Calculated properties

Q: What does rev-vdW-DF2 give for an ultrathin sheet of rhombohedral Ag2Br6Cr (space group R-3) (number of layers: 2)?
A: The density of states within about 0.2 eV of the Fermi level is 0.931 states/eV per atom, the spin polarisation near the Fermi level is 37.81 % and the largest spin moment on one atom is 2.828 μB.

Q: What does SevenNet-0 (machine-learned potential) give for rhombohedral N8Sc3Ti5 (space group R-3m)?
A: The volume is 10 Å³/atom.

Q: What does DFT-r2SCAN give for Ti2Ge3Si (space group Pmma)?
A: The permittivity at 633 nm (ε1) is 13 and the permittivity at 633 nm (ε2) is 26.

Task: estimate the DFT-r2SCAN result for tetragonal EuNi2P2 (space group I4/mmm) (remark: metallic, and in good metals electrons carry most of the heat).
Answer: bulk over shear modulus 1.47, longitudinal sound speed 5.41 km/s, transverse sound speed 3.23 km/s, mean sound speed 3.58 km/s, Debye temperature 436 K and minimum lattice thermal conductivity 1.1 W/(m K)
Experimentally, it has a Debye temperature of 276 K (single crystal, calorimetric, T^3 term of the heat capacity below 10 K).